GeSiO4 (space group Cmmm) | HSE06 | theoretical minimum vertical band gap 5.291 eV
HfSn2GeO8 (space group Pmmm) | CAM-B3LYP | theoretical minimum vertical band gap 6.236 eV
β-quartz SiO2, +1.6% uniaxial strain along [0001] | GW (G0W0@PBE) | theoretical minimum vertical band gap 8.853 eV; vs experiment: unstrained SiO2 (P42/mnm): optical gap 8.75 eV (single crystal, 290 K, optical absorption threshold)
HfSnO4 (space group I-4m2) | M08-SO | theoretical minimum vertical band gap 8.232 eV
Ca2ScO3F (space group P4/nmm), on the lattice of Sr2ScO3F | HSE06 | theoretical minimum vertical band gap 4.804 eV
KRbIn2As2O (space group Cm) | HSE06 | theoretical minimum vertical band gap 1.467 eV
SiBiSe3 (space group P-31m) | LC-ωPBE | theoretical minimum vertical band gap 5.603 eV
SrCa3S4 (space group P4/mmm), +1.5% uniaxial strain along [110] | PBEsol | theoretical minimum vertical band gap 2.203 eV
rhombohedral perovskite BiAlO3 | HSE06 | theoretical minimum vertical band gap 4.138 eV
Y2Ag2HfZrS8 (space group C2/m) | HSE06 | theoretical minimum vertical band gap 1.592 eV
Be2SSe (space group I-42d) | LDA | theoretical minimum vertical band gap 2.548 eV
N2Se3O (space group Cc) | HISS+SOC | theoretical minimum vertical band gap 2.604 eV
Cd3Mg2Te5 (space group R3m), +0.8% biaxial strain in the (0001) plane | r2SCAN | theoretical minimum vertical band gap 1.578 eV; vs experiment: Cd0.6Mg0.4Te (alloy, F-43m): band gap 2.35 eV (film, 5 K)
Cs2CdAsH(100) surface (space group P2_1/m), 14.5 Å film | N12-SX | theoretical minimum vertical band gap 1.282 eV
Pb2HfZrO6 (space group Fm-3m) | QSGW | theoretical minimum vertical band gap 4.174 eV
Rb2CaMgF6 (space group Fm-3m), at 3 GPa | HISS | theoretical minimum vertical band gap 10.68 eV